Calculated properties

| crystal | space group | theory | result | experimental value |
|---|---|---|---|---|
| BaSr2MgSi2O8 | P-3m1 | DFT-r2SCAN | elastic constant (C11) 200 GPa; elastic constant (C12) 68.2 GPa; elastic constant (C13) 47.7 GPa; elastic constant (C33) 270 GPa; elastic constant (C44) 61.0 GPa; elastic constant (C14) 0.6 GPa | - |
| Sr3CaP3 | P213 | r2SCAN+rVV10 | elastic constant (C11) 92.4 GPa; elastic constant (C12) 22.4 GPa; elastic constant (C44) 17.7 GPa | - |
| Ag4Zn | Immm | DFT-r2SCAN | elastic constant (C44) 40.8 GPa; elastic constant (C55) 14.2 GPa; elastic constant (C66) 48.9 GPa | - |
| ScCu<sub>4</sub>Zn<sub>2</sub> | I4/mmm | DFT-r2SCAN | elastic constant (C11) 174 GPa; elastic constant (C12) 123 GPa; elastic constant (C13) 74.0 GPa; elastic constant (C33) 229 GPa; elastic constant (C44) 32.0 GPa; elastic constant (C66) 53.9 GPa | - |
| C<sub>10</sub>H<sub>14</sub>Cl<sub>2</sub>MnN<sub>2</sub>O<sub>2</sub> | P-1 | r2SCAN+rVV10 | elastic constant (C11) 34.3 GPa; elastic constant (C12) 15.3 GPa; elastic constant (C13) 8.5 GPa; elastic constant (C22) 35.4 GPa; elastic constant (C23) 8.6 GPa; elastic constant (C33) 39.6 GPa | - |
| Ti<sub>2</sub>Te<sub>2</sub>S | P2<sub>1</sub>/m | DFT-r2SCAN | elastic constant (C44) 45.9 GPa; elastic constant (C55) 16.6 GPa; elastic constant (C66) 35.5 GPa; elastic constant (C15) -4.5 GPa; elastic constant (C25) 4.0 GPa; elastic constant (C35) 13.7 GPa | - |
| Ti2MnCo5B2 | P4/mbm | DFT-r2SCAN | elastic constant (C11) 364 GPa; elastic constant (C12) 83.2 GPa; elastic constant (C13) 163 GPa; elastic constant (C33) 362 GPa; elastic constant (C44) 173 GPa; elastic constant (C66) 135 GPa | - |
| graphite (C) | P6<sub>3</sub>/mmc | r2SCAN+rVV10 | elastic constant (C11) 1106 GPa; elastic constant (C12) 191 GPa; elastic constant (C13) -4.5 GPa; elastic constant (C33) 41.5 GPa; elastic constant (C44) 4.3 GPa | C11 = 1060 GPa (graphite, velocity of sound), C12 = 180 GPa (graphite, single crystal, 293 K), C13 = 15 GPa (graphite, velocity of sound), C33 = 38.7 GPa (single crystal, 300 K), C44 = 4.95 GPa (single crystal, 300 K) |